compound; space group; theory; compression modulus [GPa]; experiment
cubic lanthanum dihydride; -; PBEsol; 67; bulk modulus = 66.7 GPa (at room temperature, by high-pressure x-ray diffraction)
monoclinic Ni₃Ru₂Os₂O₁₂; #12; PBE; 242; -
monoclinic ordered K₀.₅Na₀.₅RhO₂; #10; r²SCAN; 132; -
GdPd2Si; Pnma; PBE; 121; -
cubic Nb₆SnSb; #200; PBE; 167; -
orthorhombic In₃PAsSb; #44; PET-OMAD-S (machine-learned potential); 52; -
tetragonal ordered Sn₀.₃₇₅Si₀.₆₂₅; #115; GFN1-xTB (tight binding); 72; -
monoclinic Rb₃IrBr₆; #14; r2SCAN+rVV10; 18; -
ScInN2; P3m1; PBEsol; 139; -
face-centered cubic hafnium; -; PBEsol; 108; Hf (hcp, P63/mmc): bulk modulus = 109 GPa
Zr3ScRu4; Im-3m; PET-OMAD-S (machine-learned potential); 174; -
gallium phosphide (GaP); -; PBEsol; 86; bulk modulus = 89 GPa (cubic)